DFT results

r2SCAN+rVV10 gives F4Ge3O4 (space group Pm, no. 6) an average volume per atom of 11.8 A^3/atom.
r²SCAN predicts that HLaPd3 (space group Pm-3m, no. 221) has an average volume per atom of 15.4 A^3/atom.
r²SCAN gives Zr2Pb2C (space group P-3m1) an average volume per atom of 22.7 A^3/atom.
GFN1-xTB (tight binding) gives diamond-cubic Ge (space group Fd-3m, no. 227) an average volume per atom of 24.4 A^3/atom. In experiments on Ge (Fd-3m), the volume is 22.63 Å³/atom (diffraction).
r2SCAN+rVV10 predicts that CdGa2SiAs4 (space group I-42m) has an average volume per atom of 23.1 A^3/atom.
r²SCAN predicts that F4K3Li (space group Pm-3m, no. 221) has an average volume per atom of 17.1 A^3/atom.
PET-OMAD-S (machine-learned potential) gives N2NaTa (space group R-3m, no. 166) ((11-20) plane strained biaxially by -1.6%) an average volume per atom of 11.5 A^3/atom.
r²SCAN predicts that chalcopyrite AlLiTe2 has an average volume per atom of 30.2 A^3/atom.
BEEF-vdW predicts that AgOs2Pt2 (space group P-3m1, no. 164) has an average volume per atom of 15.7 A^3/atom.
GGA-PBEsol gives MgZnO2 (space group P-6m2) (+1% biaxial strain in the (0001) plane) an average volume per atom of 11.3 A^3/atom.
r²SCAN gives Ga3Ge3Rh4Sr (space group P-6m2, no. 187) an average volume per atom of 16.7 A^3/atom.
r²SCAN predicts that Mg2Pd4Si (space group P4/mmm, no. 123) has an average volume per atom of 15.6 A^3/atom.
GGA-PBEsol predicts that Al3AsIn3Sb5 (space group Pm, no. 6) has an average volume per atom of 30.7 A^3/atom.
r²SCAN predicts that ScMgAg (space group P4/nmm) has an average volume per atom of 20.5 A^3/atom.
PBE+D2 predicts that cubic AsB (space group F-43m, no. 216) ((111) plane strained biaxially by -1.2%) has an average volume per atom of 13.3 A^3/atom. Experimentally, unstrained AsB (F-43m) has a volume of 13.63 Å³/atom (diffraction).
r2SCAN+rVV10 gives H7Mg2Rb3 (space group I4/mmm, no. 139) an average volume per atom of 15.5 A^3/atom.
r²SCAN predicts that B2O7Zn4 (space group P1, no. 1) has an average volume per atom of 11.4 A^3/atom.
r2SCAN+D3(BJ) predicts that Al2GaInN4 (space group P-42m, no. 111) ((001) plane strained biaxially by -0.5%) has an average volume per atom of 11.8 A^3/atom.
optB86b-vdW predicts that AuGeP (space group Cc) has an average volume per atom of 20.0 A^3/atom.
r²SCAN gives CsIMoO6 (space group Pna21, no. 33) an average volume per atom of 17.2 A^3/atom.
r²SCAN predicts that AlFeNiTi (space group P4/nmm, no. 129) has an average volume per atom of 12.2 A^3/atom.
PET-OMat-S+D3(BJ) (machine-learned potential) gives Hf2O6Ti (space group I4/mmm, no. 139) (at 8 GPa) an average volume per atom of 10.0 A^3/atom.
EAM (force field) gives bcc Ta ((001) plane strained biaxially by -0.75%) an average volume per atom of 17.9 A^3/atom. In the lab, unstrained Ta (Im-3m) shows a volume of 18.01 Å³/atom (diffraction).
r²SCAN gives K2PbF6 (space group P-3m1) an average volume per atom of 15.9 A^3/atom.
r2SCAN+U gives Li9Ni4O16Ti3 (space group R3m, no. 160) an average volume per atom of 8.5 A^3/atom.
LDA gives IrNiRu2 (space group P3m1, no. 156) an average volume per atom of 12.7 A^3/atom.
PET-OMAD-S (machine-learned potential) gives chalcopyrite AgAlTe2 an average volume per atom of 30.0 A^3/atom. Measurements on it find a volume of 29.31 Å³/atom (diffraction).
r²SCAN predicts that FeS (space group P63mc, no. 186) has an average volume per atom of 14.8 A^3/atom. As measured, FeS (P-62c) has a volume of 15.10 Å³/atom (diffraction).
LDA predicts that cubic SiV3 has an average volume per atom of 12.3 A^3/atom. Experimentally, SiV3 (Pm-3n) has a volume of 13.15 Å³/atom (diffraction).
GGA-PBE gives BrCu (space group P63mc, no. 186) an average volume per atom of 23.7 A^3/atom. Experiment gives it a volume of 23.77 Å³/atom (diffraction).
r²SCAN predicts that pyrite-type N2Si has an average volume per atom of 7.3 A^3/atom.
r²SCAN predicts that MgBCH (space group P2/c) has an average volume per atom of 9.6 A^3/atom.